{"formula": "Ba2PrRuO6", "sg": "I4/mmm", "xc": "HSE12s", "largest spin moment on one atom [μB]": 1.622, "lab value": "Ba2PrRuO6 (P21/c): ordered moment 2.2 μB (for Pr, give or take 0.1, at 7 K, by neutron diffraction)"}
{"formula": "Ag3AuSeS", "sg": "I2_13", "case": "gold vacancy (V(Au))", "xc": "HSE", "transition level above valence band (+1/-1) [eV]": 0.34, "transition level below conduction band (+1/-1) [eV]": 0.67}
{"formula": "CsRbInGaO4", "sg": "I-4", "case": "at 6 GPa", "xc": "GGA-PBEsol", "volume [Å³/atom]": 17}
{"formula": "SrReF6", "sg": "Fm-3m", "xc": "r²SCAN", "distance to the next valence band of its spin [eV]": 0.00}
{"formula": "monoclinic aluminium niobate", "case": "cadmium-for-aluminum substitution (Cd(Al))", "xc": "r2SCAN, against HSE06's band edges", "defect's acceptor level, above the valence-band top [eV]": 1.70, "defect's deepest level, from the nearer band edge [eV]": 1.70}
{"formula": "P-4m2 Si3Ge(112) [diamond structure (110)] on I-42d CuInS2(110)", "xc": "r2SCAN+rVV10 with HSE06 band edges", "valence offset (film less substrate) [eV]": 0.713, "conduction offset (film less substrate) [eV]": 0.349}
{"formula": "CaAgPaS4", "sg": "Imma", "xc": "r2SCAN+rVV10", "energy above hull [meV/atom]": 40, "cohesive energy [eV/atom]": 5.10, "density [g/cm³]": 4.76, "formation energy with spin-orbit coupling [eV/atom]": -1.603}
{"formula": "Ga2Al2N3P", "sg": "Cm", "xc": "r2SCAN+rVV10", "formation energy [eV/atom]": -0.8}
{"formula": "C41H35FeNP2", "sg": "P1", "xc": "HSE", "calculated least direct gap [eV]": 3.41, "calculated band gap with spin-orbit coupling [eV]": 3.38}
{"formula": "Y4ZnGe3", "sg": "Pmm2", "xc": "r²SCAN", "mean Bader basin volume (Y) [Å³]": 17.4, "mean Bader basin volume (Zn) [Å³]": 26.3, "mean Bader basin volume (Ge) [Å³]": 29.5}
{"formula": "BaLaZnNbO6", "sg": "P1", "case": "-2% uniaxial strain along [001]", "xc": "HSE06+BSE", "remark": "doubtful", "binding energy of the lowest direct exciton [eV]": 0.522, "energy of the lowest bright exciton [eV]": 4.359, "refractive index at 589 nm with excitons": 2.272}
{"formula": "tetragonal BiOF(001) deposited on cubic PbSe(100)", "xc": "r2SCAN+rVV10", "work of separation [J/m²]": 0.45, "shortest distance across [Å]": 2.56, "interface dipole [eV]": -0.26}
{"formula": "Y3Rh4Si4", "sg": "Immm", "xc": "r²SCAN", "mean Bader charge (Y) [e]": 1.79, "mean Bader charge (Rh) [e]": -1.35, "mean Bader charge (Si) [e]": 0.01}
{"formula": "dichlorobis(hydrazine)manganese(II)", "sg": "C2/m", "xc": "r2SCAN+rVV10", "electron mass (at 29° from the normal to the ab plane) [m_e]": 3.8, "electron mass (along b) [m_e]": 4.2, "electron mass (at 7° from [10−1]) [m_e]": 7.6}
{"formula": "CaTe2O5", "sg": "P2_1/c", "case": "(011) face", "xc": "r²SCAN", "surface energy [J/m2]": 0.4}
{"formula": "GaAl2P3", "sg": "Cc", "xc": "r2SCAN+rVV10", "density [g/cm³]": 2.95, "energy above competing phases [meV/atom]": 3, "cohesive energy [eV/atom]": 4.18}
{"formula": "silicon monotelluride", "sg": "Cmc2_1", "case": "-2% biaxial strain in the (010) plane", "xc": "rev-vdW-DF2", "lowest optical phonon at the zone centre (negative if imaginary) [cm⁻¹]": 58.55}
{"formula": "CaInAlF6", "sg": "P312", "xc": "r²SCAN", "r2SCAN gap without the coupling [eV]": 4.39}
{"formula": "MgNiSb2", "sg": "P-3m1", "case": "(10-10) surface, no spin", "xc": "r²SCAN", "surface energy [J/m2]": 0.5}
{"formula": "Y2Ir5InB2", "sg": "P4/mbm", "xc": "r²SCAN", "states at the Fermi level [per eV per atom]": 0.23}
{"formula": "DyAlB4", "sg": "Cmmm", "xc": "r²SCAN", "bulk modulus [GPa]": 186}
{"formula": "La2RuGa", "sg": "P2_1/m", "xc": "r²SCAN", "width of hyperbolic range [eV]": 0.00, "mean interband ε2 from 800 to 2500 nm": 47}
{"formula": "MgPt6Zn5", "sg": "Immm", "xc": "r²SCAN", "width of hyperbolic range [eV]": 0.00, "mean interband ε2 from 800 to 2500 nm": 14}
{"formula": "rhombohedral RbTmS2(0001) deposited on tetragonal AgInS2(101)", "xc": "r2SCAN+rVV10", "work of separation [J/m²]": 0.27, "shortest distance across [Å]": 3.27, "interface dipole [eV]": -2.99}